Simulation summary

crystal & space group & system & theory & remark & V/N [Å^3/atom] & measured \\
\hline
Ta$_2$LaO$_5$N & No. 4 & - & r2SCAN & - & 13.1 & - \\
ordered In$_{0.5}$Ga$_{0.5}$S$_{0.5}$Se$_{0.5}$ & No. 160 & biaxially strained by -0.8% in the (0001) plane & LDA & - & 23.9 & - \\
C$_{19}$H$_{11}$F$_3$FeO$_4$ & No. 2 & - & r²SCAN+rVV10 & - & 10.6 & - \\
Ba4SnGeBi4 & Cm & +1.2% biaxial strain in the (010) plane & PBEsol & - & 37.4 & - \\
AgNiCu$_2$Co$_2$ & No. 38 & - & PBEsol & - & 11.8 & - \\
L12 Mn$_3$Ge & No. 221 & - & r2SCAN & - & 13.8 & - \\
CuBaAs & No. 194 & - & r2SCAN & - & 25.1 & - \\
ordered GaAs$_{0.8}$Sb$_{0.2}$ & No. 160 & - & LDA & - & 23.3 & - \\
Ba4AlNbO8 & Cmmm & - & HSE06 & - & 15.2 & - \\
Sn$_3$AgSc$_2$ & No. 15 & - & r2SCAN & - & 22.3 & - \\
NH$_4$CaBr$_3$ & No. 4 & - & r²SCAN+rVV10 & - & 18.0 & - \\
GaCd$_2$AgTe$_4$ & No. 6 & - & LAK & - & 35.6 & - \\
V5MoCr6 & Cmmm & - & r2SCAN & - & 12.9 & - \\
Cu2CdSiSe4 & I-42m & - & PET-OMat-S+D3(BJ) (machine-learned potential) & - & 22.1 & - \\
Cu2O & Pn-3m & - & r²SCAN+U & - & 12.9 & volume = 12.97 Å³/atom (diffraction) \\
geversite (platinum diantimonide) & - & - & r2SCAN & - & 22.9 & volume = 22.28 Å³/atom (diffraction) \\
Ag2ZnI4 & Aem2 & - & PBEsol & - & 33.8 & - \\
Sn$_8$Rh$_3$Co & No. 89 & - & BEEF-vdW & - & 20.2 & - \\
MoWSi$_3$C$_5$ & No. 160 & - & PET-OMat-S (machine-learned potential) & - & 11.4 & - \\
InMgSb & R3m & - & PET-OMat-S (machine-learned potential) & doubtful: it relaxed to a cell whose proportions differ from the given one's by over 8% & 28.6 & - \\
Hf$_2$Au$_2$O$_5$ & No. 14 & - & r2SCAN & - & 13.0 & - \\
CuInSeS & Pm & 2 + 2 superlattice & HSE06 & - & 23.1 & - \\
Ba4PtAg3 & Pmm2 & - & r2SCAN & - & 34.4 & - \\
NaMg5 & P6/mmm & - & LDA+U & - & 25.5 & - \\